First-principles data

MgInAlO4 (space group R3m), +2% uniaxial strain along [0001]
functional: HSE
theoretical VBM–CBM gap: 4.22 eV

Ac3Na4NpS8 (space group R-3m)
functional: r2SCAN+rVV10
theoretical VBM–CBM gap: 1.26 eV

bismuth antimonate (BiSbO4) (space group Cmc21)
functional: r²SCAN
theoretical VBM–CBM gap: 2.83 eV

CaCr2HK3O8 (space group C2/m)
functional: HSE
theoretical VBM–CBM gap: 2.47 eV

tetragonal lanthanum oxychloride, structure from r2SCAN relaxation
functional: TASK
theoretical VBM–CBM gap: 5.46 eV

AuLaZn3 (space group I4mm)
functional: r²SCAN
theoretical VBM–CBM gap: 0.00 eV

GeSb4Te4 (space group P-3m1)
functional: HSE
theoretical VBM–CBM gap: 0.00 eV

Ag3F3O3W (space group R3)
functional: r²SCAN
theoretical VBM–CBM gap: 1.95 eV

BiIn2Ni3 (space group P6/mmm)
functional: HSE03
theoretical VBM–CBM gap: 0.00 eV

Co2InSm (space group Pmma)
functional: r²SCAN
remark: 4f levels left out
theoretical VBM–CBM gap: 0.00 eV

lanthanum oxyselenide (La2O2Se) (space group P-3m1)
functional: HSE
theoretical VBM–CBM gap: 3.38 eV

FeK2S4V (space group Fddd)
functional: r2SCAN+rVV10
theoretical VBM–CBM gap: 0.91 eV

AgNaRb2S4Ti (space group C222), using the Rb2NaAgTiSe4 cell parameters
functional: DD-r2SCANH
theoretical VBM–CBM gap: 4.11 eV

calcium thioaluminate (CaAl2S4) (space group I422), +0.8% [100] uniaxial strain
functional: HSE
theoretical VBM–CBM gap: 4.56 eV
measured: unstrained CaAl2S4 (Fddd): band gap 4.83 eV (single crystal, 13 K, optical absorption)

AuBa6Rh (space group P-31c)
functional: r²SCAN
theoretical VBM–CBM gap: 0.00 eV

Cu3Au-type Pd3Pu
functional: LDA
remark: not the ground state
theoretical VBM–CBM gap: 0.00 eV
measured: band gap 0 eV (a metal, no gap)

LaNiO3 (space group Pnma)
functional: r²SCAN
theoretical VBM–CBM gap: 0.00 eV
measured: LaNiO3 (R-3c): band gap 0 eV (a metal, no gap)

PRh5Ti (space group P4/mmm)
functional: r²SCAN
theoretical VBM–CBM gap: 0.00 eV

InMg5 (space group R32), (10-10)-oriented surface, 7.9-Å-thick slab
functional: HSE
theoretical VBM–CBM gap: 0.00 eV

Ca2Mg2Y3 (space group Cmmm)
functional: r²SCAN
theoretical VBM–CBM gap: 0.00 eV

In3PAs2 (space group Imm2)
functional: HSE
theoretical VBM–CBM gap: 0.69 eV
measured: In3PAs2 (alloy, F-43m): band gap 0.7 eV (0 K, transmission edge and photoluminescence)

AgAu2Pd2Zn2 (space group C2/m), using the Au2AgCu2Zn2 cell parameters
functional: GGA-PBEsol
theoretical VBM–CBM gap: 0.00 eV

HfPtSn (space group F-43m)
functional: HSE
theoretical VBM–CBM gap: 1.24 eV

AlMo4S8 (space group I-4m2), (001)-oriented surface, 9.7-Å-thick slab
functional: HSE
theoretical VBM–CBM gap: 0.74 eV